Computed values

With r2SCAN, we obtain for Zn$_5$Au$_3$La$_2$ [Ibam] a spectral extent of optical hyperbolicity of 0.00 eV and a mean imaginary part of the interband dielectric function from 800 to 2500 nm of 54. With r²SCAN+rVV10, we obtain for AlInBa$_2$Te$_5$ [Cmc2$_1$] an elastic stiffness constant C$_{44}$ of 13.4 GPa, an elastic stiffness constant C$_{55}$ of 21.1 GPa and an elastic stiffness constant C$_{66}$ of 18.9 GPa. With r2SCAN, we obtain for ZrHf$_6$ThO$_{16}$ [P$\bar{4}$2m] a G of 32 GPa and an elastic modulus of 90 GPa. Calculations on IrRhScY [F$\bar{4}$3m] with r2SCAN yield a mean Bader effective charge Q$_B$ of Y of 1.64 e, a mean Bader effective charge Q$_B$ of Sc of 1.61 e, a mean Bader effective charge Q$_B$ of Rh of -1.31 e and a mean Bader effective charge Q$_B$ of Ir of -1.94 e. With r2SCAN, we obtain for B2 RuHf a G of 109 GPa and an elastic modulus of 278 GPa. With r²SCAN+U+rVV10, we obtain for Mn4(C2O4)(PO4)2·2H2O [P21/c] an energy offset ΔE to the next same-spin valence band of 0.00 eV. With vdW-DF2, we obtain for HgTlCl$_3$ [Pnma] a lattice parameter along the a axis of 9.544 Å, a lattice parameter b of 4.484 Å and a c-axis length of 14.477 Å. In the lab, it shows a = 9.16, b = 4.355, c = 14.04 Å (powder X-ray diffraction, on the paper's own axes). With r²SCAN+rVV10, we obtain for Fm-3m Pt(111) on P21/c Pd7Se2(100), fit 2 a work per unit area to separate the interface into two free surfaces of 2.57 J/m2, a shortest nearest-neighbour distance across the interface of 2.64 Å and a ΔΦ (film relative to the substrate) of 0.632 eV.